First-principles data

Calculations on Co₄YCa [F-43m, no. 216] with r²SCAN yield a plasma frequency of 3.47 eV, a root-mean-square Fermi velocity of 2.34 ×10⁵ m/s, a ρ·λ of 12.2 ×10⁻¹⁶ Ω m² and a spin polarization of the current of 24 %.
With r²SCAN, we obtain for Sc2Ru3Cu [R-3m] a formation energy per atom of -0.34 eV per atom.
Calculations on Ir₂HoSi₂ [P4/nmm, no. 129] with r²SCAN (remark: metallic, and in good metals electrons carry most of the heat) yield a ratio of bulk modulus to shear modulus of 2.82, a longitudinal sound velocity of 4.88 km/s, a S-wave velocity VS of 2.39 km/s, a mean sound velocity vm of 2.69 km/s, a ΘD of 315 K and an amorphous limit of the lattice thermal conductivity of 0.83 W/m-K.
Calculations on the (010) surface of InAl3AsSb3 [Cm] (10.8 Å film) with HSE06 yield a ⟨dNN⟩ of 2.580 Å, a separation of the film's two opposite outermost atomic planes of 9.618 Å and a closest atom–atom distance of 2.427 Å.
With r2SCAN+U, we obtain for CrVO4-type titanium(III) phosphate a bandgap pressure coefficient αP of -14.6 meV/GPa, a theoretical ∂Eg/∂(ln V) of 1.39 eV, a theoretical volume deformation potential of the minimum direct band gap of 0.91 eV, a d ln M/d ln V of 0.39 and a bulk modulus B of 95.8 GPa. When it is measured, the bulk modulus is 72 GPa (single crystal, room-temperature X-ray diffraction under pressure).
Calculations on Th3Pd5-type Er₃Si₅ with r2SCAN+rVV10 yield an average volume per atom of 18.7 A^3/atom.
With r²SCAN, we obtain for Rh₅Fe₂V [Pbam, no. 55] an avg. Bader vol. (V) of 8.8 Å3, an avg. Bader vol. (Fe) of 10.2 Å3 and an avg. Bader vol. (Rh) of 15.9 Å3.
With r²SCAN, we obtain for Al₅Rh₆Hf [Cmmm, no. 65] an unscreened free-electron (Drude) plasma energy of 3.83 eV, a minimum unscreened ħω_p over polarizations of 3.05 eV, a lowest plasmon frequency of 19.72 eV, a solar absorptance αs (opaque) of 49 %, a T_vis of a 10 nm film of 31 % and a hyperbolic bandwidth of 0.00 eV.
With r2SCAN+U, we obtain for Mn5Si2O10 [P21/c] a largest spin magnetic moment in an atom-centered sphere of 4.19 Bohr magnetons, an average spin splitting within 1 eV below the valence band maximum of 0.020 eV and a splitting between spin-up and spin-down bands averaged over the bottom 1 eV of empty states of 0.006 eV.
Calculations on a Cl substitutional on O in InBi₃O₆ [R-3, no. 148] (Wyckoff position 18f (0.06, 0.2, 0.39), at the chemical potential limit most favorable to the defect) with r2SCAN with HSE06 band edges (remark: further charges may be stable) yield a ΔEf(q = +1) with the Fermi energy at the VBM of -0.23 eV and a ΔEf(q = -1) with the Fermi energy at the VBM of 4.86 eV.
With r2SCAN+U, we obtain for TiCu₃Cl₂F₆ [C2/m, no. 12] a formation energy per atom of -2.12 eV per atom.
With LDA, we obtain for a (0001) film of Pt3Zn2 (about 11 Å thick ({111} on the underlying cubic axes), with Ir for the outermost Pt) an E_vac − EF of 6.19 eV.